Calculated properties

With r2SCAN+U, we obtain for Br6In2U in P2_1/c a spontaneous magnetization of 0.069 T.
Calculations on cubic NdSe(100) grown on 6H SiC(10-10) with r2SCAN+rVV10 (remark: this method failed a lab check: work of separation) yield an ideal work of separation of 2.49 J/m2.
Calculations on BiFSe2Sr in P4/nmm with r2SCAN+rVV10 yield an E_exf of 34.3 meV/Å^2, a per-atom exfoliation energy of 59 meV atom⁻¹, an ionization potential (IP) of the isolated layer of 5.34 eV and an electron affinity of an isolated layer of 4.42 eV.
Calculations on Al8DyFe4 in I4/mmm with r2SCAN yield an ε_2 at 3 eV excluding the intraband (Drude) term of 16 and an ε_2 at 5 eV excluding the intraband (Drude) term of 12.
With HSE06 + SOC, we obtain for holes in AgBiS2 in R-3m a thermopower at room temperature for a doping level of 1e+18 cm⁻³ of 569 μV/K, a thermopower at room temperature for a doping level of 1e+19 cm⁻³ of 373 μV/K, a thermopower at room temperature for a doping level of 1e+20 cm⁻³ of 195 μV/K and a thermopower at room temperature for a doping level of 1e+21 cm⁻³ of 72 μV/K.
Calculations on Mo6NbV5 in Immm with r2SCAN yield an electric field gradient (EFG) V_zz at niobium nuclei of 0.82 ×10²¹ V/m², a η_Q(Nb) of 0.90, a size of the Nb NMR quadrupolar coupling C_Q of 6.33 MHz and a highest ν_NQR(Nb) of 0.982 MHz.
Calculations on Rb3Sc3USe8 in R-3m with r2SCAN+rVV10 yield a valence band effective density of states N_v at room temperature of 2.6e+19 cm⁻³, an energy separation to the next valence band of the same spin of 0.40 eV and an energy distance to the opposite-spin VBM of 1.05 eV.
With r2SCAN+rVV10 with HSE06 band edges, we obtain for the enargite-type Cu3PSe4(010)/orthorhombic FeSi2(110) interface a VBO (Cu3PSe4 relative to FeSi2) of -0.21 eV and a CBO (Cu3PSe4 relative to FeSi2) of -0.76 eV.
With r2SCAN+rVV10, we obtain for F9H3Np in Cc a mean Bader atomic volume of neptunium of 13.9 Å³, a mean Bader atomic volume of hydrogen of 0.9 Å³ and a mean Bader atomic volume of fluorine of 16.4 Å³.
Calculations on AcLaS2Se2Tl2 in P2/m ([010], [100] shear strain component = +2.25%) with r2SCAN+SOC yield a strain energy E_s of 1.227 meV atom⁻¹ and a shear component of the stress tensor of 0.547 GPa.
Calculations on 1T-Se2Zr in P-3m1 (lattice parameters and atomic positions from r2SCAN+rVV10) with CAM-B3LYP yield a calculated minimum direct band gap of 4.32 eV. Experiment gives it a smallest direct gap of 1.61 eV.
With r2SCAN+D3(BJ), we obtain for a two-dimensional (2D) nanosheet of Hf2Te8TiZr in C2/m (2L) a DOS near E_F (about ±0.2 eV) of 0.253 states/eV per atom.
Calculations on CoRu3 in P-6m2 with r2SCAN yield a mean atomic volume of 13 Å³ per atom.
With r2SCAN, we obtain for ScHf2TiN4 in P2/m a mean Bader atomic volume of scandium of 8.6 Å³, a mean Bader atomic volume of hafnium of 10.7 Å³, a mean Bader atomic volume of titanium of 8.7 Å³ and a mean Bader atomic volume of nitrogen of 12.4 Å³.
With LDA, we obtain for Cd2HgTe4Zn in P-4m2 a B_0 of 49 GPa.
With r2SCAN, we obtain for CrGa5Ru6 in Immm a 3d orbital population per Cr atom (occupied states) of 4.8, an occupied Cr 3d band center relative to the Fermi level of -1.88 eV, a 4d orbital population per Ru atom (occupied states) of 7.4, an occupied Ru 4d band center relative to the Fermi level of -2.16 eV, a 4s orbital population per Ga atom (occupied states) of 1.0 and an occupied Ga 4s band center relative to the Fermi level of -7.37 eV.
With r2SCAN, we obtain for Ru2Rh3Pt4 in C2/m an absorption cross section per particle volume (C_abs/V) for a small sphere immersed in water, 400 to 700 nm of 7.1 μm²/μm³ and an absorption cross section per particle volume (C_abs/V) for a small sphere immersed in water, 700 to 1350 nm of 1.5 μm²/μm³.
With r2SCAN, we obtain for CsGaP in Immm a shear modulus μ of 6 GPa and a Young modulus of 16 GPa.
Calculations on Ho2Zn(SO4)2(TeO3)2 in P-1 with HSE06 (remark: 4f levels left out) yield a calculated minimum direct band gap of 5.96 eV, a calculated electronic band gap E_g with SOC included of 5.79 eV and a calculated min. direct gap (incl. SOC) of 5.91 eV.
Calculations on a vacant cadmium site (Va_Cd) in Cd2SSe2Zn in Cmc2_1 (at the allowed chemical potentials that minimize its formation energy) with r2SCAN+rVV10 with HSE06 band edges (remark: further charges may be stable) yield a formation energy ΔE_f with the Fermi level at the center of the bandgap of 1.67 eV.
Calculations on chalcopyrite CdP2Si with r2SCAN shifted to the HSE06 gap yield a calculated E_onset − E_g of 0.69 eV, a direct-transition absorption onset at α = 10 × 10⁴ cm⁻¹ of 3.17 eV, an optical absorption coefficient for vertical transitions at a wavelength of 589 nm of 0.00 per μm and an ideal PCE at 0.5 μm absorber thickness (direct transitions only) of 6.4 %.
Calculations on AgGaSn2 in P4/mmm with r2SCAN yield a lightness in the CIE L*a*b* color space of 93, a colour parameter a* of -2, a CIE 1976 b* coordinate of 0.00 and a CIELAB chroma C* of 2.
With r2SCAN, we obtain for half-Heusler NiSnZr an elastic constant C11 of 257 GPa, an elastic constant C12 of 69.5 GPa and an elastic constant C44 of 73.4 GPa.
With r2SCAN, we obtain for IrF4 in Fdd2 a ρ of 6.96 g cm⁻³, a decomposition energy ΔE_d (compound minus competing phases) of 0 meV atom⁻¹ and a cohesive energy of 3.71 eV/atom.